PET-OMAD-S (machine-learned potential) predicts that HgCd2S2Te (P3m1) (remark: without LO-TO splitting) has a top optical phonon of 285 cm⁻¹.
r²SCAN+rVV10 gives C₄H₆BCrF₅N₂ (No. 15) (remark: without LO-TO splitting) a top optical phonon of 3143 cm⁻¹.
PET-MAD-S 1.6 (machine-learned potential) predicts that Ge₄SnSSe₄ (No. 160) (remark: doubtful: it relaxed to a cell whose proportions differ from the given one's by over 8%; without LO-TO splitting) has a top optical phonon of 263 cm⁻¹.
PET-OMat-S (machine-learned potential) gives TiBiSe₂ (No. 187) (remark: without LO-TO splitting) a top optical phonon of 316 cm⁻¹.
r²SCAN gives RaSrSTe (No. 160) (on the lattice of BaSrSTe) (remark: without LO-TO splitting) a top optical phonon of 189 cm⁻¹.
SevenNet-0 (machine-learned potential) predicts that PtIr₃Ge₂Si₂ (No. 38) (remark: without LO-TO splitting) has a top optical phonon of 297 cm⁻¹.
r²SCAN gives ordered ZnSe₀.₅Te₀.₅ (No. 156) (at 0.5 GPa) (remark: without LO-TO splitting) a top optical phonon of 234 cm⁻¹.
BLYP+D3(BJ)-ATM predicts that CdAs₂ (No. 98) (remark: without LO-TO splitting) has a top optical phonon of 245 cm⁻¹.
HISS predicts that ScGeIO6 (P312) (remark: without LO-TO splitting) has a top optical phonon of 748 cm⁻¹.
r²SCAN+rVV10 gives alpha-Hf(HPO₄)₂·H₂O (remark: without LO-TO splitting) a top optical phonon of 3725 cm⁻¹.
MACE-MPA-0 (machine-learned potential) predicts that Y₃AlO (No. 221) (remark: without LO-TO splitting) has a top optical phonon of 358 cm⁻¹.
r²SCAN gives YRu₃Si₂ (No. 191) (remark: has imaginary modes; without LO-TO splitting) a top optical phonon of 440 cm⁻¹.
r²SCAN gives IrO2 (P42/mnm) (remark: without LO-TO splitting) a top optical phonon of 755 cm⁻¹. As measured, it has a highest zone-centre phonon of 752 cm⁻¹ (rutile, A1g, highest of Raman-active modes only, Raman scattering).
r²SCAN+D3(BJ) gives stibnite Sb₂S₃ (-1% uniaxial strain along [001]) (remark: without LO-TO splitting) a top optical phonon of 344 cm⁻¹.
r²SCAN predicts that Rb₂Cu₂TiS₄ (No. 132) (remark: without LO-TO splitting) has a top optical phonon of 445 cm⁻¹.
r²SCAN gives BeHg₂Zn₂Se₅ (No. 119) (remark: without LO-TO splitting) a top optical phonon of 472 cm⁻¹.
HSE06+D3 gives TiBr₂ (No. 160) (on the lattice of TiCl2) (remark: without LO-TO splitting) a top optical phonon of 375 cm⁻¹.
WC gives 3R-AgInO₂ (-3% uniaxial strain along [11-20], other dimensions held) (remark: without LO-TO splitting) a top optical phonon of 619 cm⁻¹. Experimentally, unstrained AgInO2 (3-layer polytype, R-3m) has a highest zone-centre phonon of 614 cm⁻¹ (powder, Raman).
r²SCAN predicts that ordered Si₁.₅Ge₀.₅C (No. 44) (remark: without LO-TO splitting) has a top optical phonon of 741 cm⁻¹.
r²SCAN predicts that CdS (R3m) (+1.5% biaxial strain in the (0001) plane) (remark: without LO-TO splitting) has a top optical phonon of 290 cm⁻¹. Measurements on CdS (F-43m) find a highest zone-centre phonon of 246 cm⁻¹ (film, 4.1 nm, 100 K, in situ resonant Raman).
r²SCAN predicts that Ba₂ZnO₂Cl₂ (No. 12) (remark: without LO-TO splitting) has a top optical phonon of 713 cm⁻¹.
MACE-MPA-0 (machine-learned potential) predicts that Sc2TiPd (P4/mmm) (remark: without LO-TO splitting) has a top optical phonon of 194 cm⁻¹.
GGA-PBEsol gives NbWAl (No. 42) (remark: without LO-TO splitting) a top optical phonon of 342 cm⁻¹.
r²SCAN predicts that Ba₂Cu₃O₅ (No. 65) (remark: without LO-TO splitting) has a top optical phonon of 572 cm⁻¹.